We ran r²SCAN+rVV10 on SnTe2Se6 (space group #12) and found that its dNN(Sn–Se) is 2.71 Å and its dNN(Te–Se) is 2.78 Å.
When holes in Ca4P6N12S (space group I-43m) is calculated with HSE06 + spin-orbit coupling, the S at carrier concentration 1e+18 cm⁻³ and T = 900 K is 829 μV K⁻¹, the S at carrier concentration 1e+19 cm⁻³ and T = 900 K is 631 μV K⁻¹, the S at carrier concentration 1e+20 cm⁻³ and T = 900 K is 433 μV K⁻¹ and the S at carrier concentration 1e+21 cm⁻³ and T = 900 K is 235 μV K⁻¹.
When a-Hf20.4Al10.5Zr4.2O64.9 is calculated with r²SCAN with HSE06's shift (remark: a learned potential made the glass), the calculated Eg (Tauc) is 5.410 eV and the n(633 nm) is 2.007.
When FeB-type hafnium monosilicide (space group #62) is calculated with DFT-PBEsol, the atomic volume is 17 Å³ per atom. As measured, it has a volume of 16.97 Å³/atom (diffraction).